DFT results

1. LaNiSb2 [P4/nmm]: r²SCAN lattice constant a 4.419 angstrom, unit-cell parameter c 10.10 angstrom
2. Hf5TiC5 [C2/m]: r²SCAN intraband plasma frequency 3.32 eV, √⟨v_F²⟩ 4.38 ×10⁵ m/s, figure of merit ρ0λ 21.3 ×10⁻¹⁶ Ω m², lowest plasma frequency ωp 2.91 eV, largest principal plasma frequency 3.77 eV, figure of merit ρλ along the optimal transport axis 17.5 ×10⁻¹⁶ Ω m²
3. RbTi2Cl8 [P-1]: r2SCAN+U+rVV10 mean net atomic charge of Rb from Bader analysis 0.89 e, mean net atomic charge of Ti from Bader analysis 1.98 e, mean net atomic charge of Cl from Bader analysis -0.61 e
4. Ca3MgO4 [Cmmm], Ca vacancy, site 2a at 0 0 0: r2SCAN with HSE06 band edges (remark: further charges may be stable) ZPL of the conduction-band-to-defect transition (initial charge state -1) 4.45 eV, relaxation energy E_rel (electron capture, initial charge -1) 1.26 eV, ⟨ħω⟩ (e⁻ capture, initial q = -1) 52 meV, S (Huang–Rhys, lower bound) for e⁻ capture at q = -1 24.2, classical CC-diagram barrier to nonradiative electron trapping by a defect of charge -1 2.01 eV, vertical emission energy for radiative electron capture by the -1 state 3.19 eV
5. KAuH [C2/m]: r²SCAN electron band mass 0.46 m₀
6. Nb6Sn2As [P-62m]: PBEsol electronic density of states near the Fermi level (within about 0.2 eV) 0.898 states/eV per atom, GH 62.84 GPa, polycrystalline Young's modulus (Hill) 167.8 GPa, elastic stiffness constant C11 259.9 GPa, elastic stiffness constant C12 145.1 GPa, elastic stiffness constant C13 121.9 GPa
7. Sc4WMn5 [P4/mmm], spin polarisation off: rVV10 (remark: doubtful: it includes the strain energy of another functional's geometry) total energy relative to the ferromagnetically initialized calculation 190.1 meV per Mn atom
8. Ca5Mg2Ni2 [Cmce]: r²SCAN abs. cross section per particle volume (small sphere in water, 400–700 nm) 31 μm²/μm³, abs. cross section per particle volume (small sphere in water, 700–1350 nm) 6.2 μm²/μm³
9. Ag3VSe4 [Pmn21]: r2SCAN+rVV10 mean net atomic charge of Ag from Bader analysis 0.38 e, mean net atomic charge of V from Bader analysis 1.44 e, mean net atomic charge of Se from Bader analysis -0.64 e
10. copper (111) with a ThIr5 (11-21) overlayer, fit 2: r2SCAN+rVV10 work of separation per unit area 3.76 J/m2, minimum interfacial distance 2.53 angstrom, CPD -0.109 eV
11. Ag2MnSnSe4 [I-42m]: HISS atomic volume 27 A^3/atom
12. h-BN-type magnesium oxide, -1.5% biaxial strain parallel to (11-20): HSE06 theoretical VBM–CBM gap 5.1 eV; vs experiment: unstrained MgO (rock-salt, Fm-3m): band gap = 8.0 eV (approximate value)
13. PbBi7O8Cl8 [Pm], spin polarisation off: HSE06+D3 atomic volume 18 A^3/atom
14. GaC4N2H4Cl3 [C2/c]: r2SCAN+rVV10 conduction-band density-of-states effective mass 6.6 m₀, effective conduction band density of states (300 K) 4.2e+20 per cm³, ΔE to next CB 0.02 eV, mh* 3.4 m₀, hole density-of-states effective mass 7.1 m₀, 300 K effective density of valence-band states NV 4.8e+20 per cm³
15. indium monotelluride [R3m]: CHGNet 0.3.0+D3(BJ) (machine-learned potential) (remark: doubtful: it relaxed to a cell whose proportions differ from the given one's by over 8%) atomic volume 35 A^3/atom; vs experiment: InTe (Fm-3m): volume = 29.22 Å³/atom (diffraction)
16. Ba3Cu2Al7 [R-3m]: r²SCAN N(EF) 0.43 per eV per atom
17. Sr2CuAl [Amm2]: r²SCAN unscreened Drude plasma energy 3.59 eV, minimum unscreened plasma energy over polarizations 1.88 eV, ħω of the lowest plasmon 9.81 eV, localised surface plasmon Q factor (−ε1/ε2) for 633 nm light 0.88, fraction of incident sunlight absorbed by an opaque specimen 39 %, T_lum (film thickness 10 nm) 47 %
18. Ca4MgF10 [I4/m], valence-band holes: HSE06+SOC S (600 K, doping 1e+18 cm⁻³) 821 μV/K, S (600 K, doping 1e+19 cm⁻³) 622 μV/K, S (600 K, doping 1e+20 cm⁻³) 424 μV/K, S (600 K, doping 1e+21 cm⁻³) 230 μV/K
19. Al5P2AsSb2 [R3m]: r²SCAN lowest optical-branch frequency at the BZ center (negative for an imaginary mode) 45.21 cm-1
20. CaY2InO [P4/mmm]: r²SCAN real part of the dielectric function at 633 nm 2.4, dielectric loss factor ε″ at 633 nm wavelength 22
21. Ba2V2O5 [P4/mmm], neutral Ba vacancy (12-fold site), 36-atom cell: r²SCAN average outward displacement of the defect's nearest neighbors 0.053 angstrom, largest host-atom relaxation distance 0.141 angstrom
22. lanthanum oxyorthosilicate (100)/cubic boron nitride (110) interface: r2SCAN+rVV10 with HSE06 band edges valence band offset Ev(La2SiO5) − Ev(BN) -0.781 eV, conduction band offset Ec(La2SiO5) − Ec(BN) -0.331 eV
23. Cu6TaNbSe8 [F-43m], Cu-on-Nb antisite defect (Cu_Nb): r2SCAN with HSE06 band edges charge-state transition level (-/2-) referenced to the VBM 1.99 eV, charge-state transition level (-/2-) under the CBM 0.31 eV
24. Cd5OS4 [I-4m2]: r2SCAN+D4 modulus of elasticity in shear 16 GPa, elastic modulus (E) 44 GPa
25. BaMgAu2Ga [I-4m2]: vdW-DF-C09 theoretical VBM–CBM gap 0.0 eV
26. C10H30N4NiO6 [P-1]: r2SCAN+rVV10 formation energy per atom -0.5 eV/atom
27. NpBr2F [R3m]: r2SCAN+rVV10 fluorine electric field gradient (Vzz) -5.78 ×10²¹ V/m², F quadrupolar asymmetry parameter ηQ 0.00
28. HoTi2Ga4 [I4/mmm], (100) surface, ending in 2 Ga over HoTi2: r²SCAN (remark: 4f moments left out) sphere-integrated magnetic moment of the topmost titanium atoms 0.44 μB
29. PtCu5 [P4/mmm]: r2SCAN+SOC formation energy per atom 0.0 eV/atom
30. K2GeH6 [Fm-3m]: LDA electron band mass 0.37 m₀
31. K2Na3P3O10 [C2/c]: r²SCAN highest phonon frequency ω_max 1240 cm-1, ωLO,max at Γ 1238 cm-1, average phonon wavenumber 426 cm-1, TD derived from the average phonon frequency 817 K, largest phonon band gap 109 cm-1, vibrational energy at 0 K 79.2 meV per atom
32. Ba2PtSn6 [P-3m1]: r²SCAN interband ε2 at 0.5 eV 50, interband ε2 at 0.75 eV 43, interband ε2 at 1 eV 39, interband ε2 at 1.25 eV 30, interband ε2 at 1.5 eV 27, interband ε2 at 2 eV 20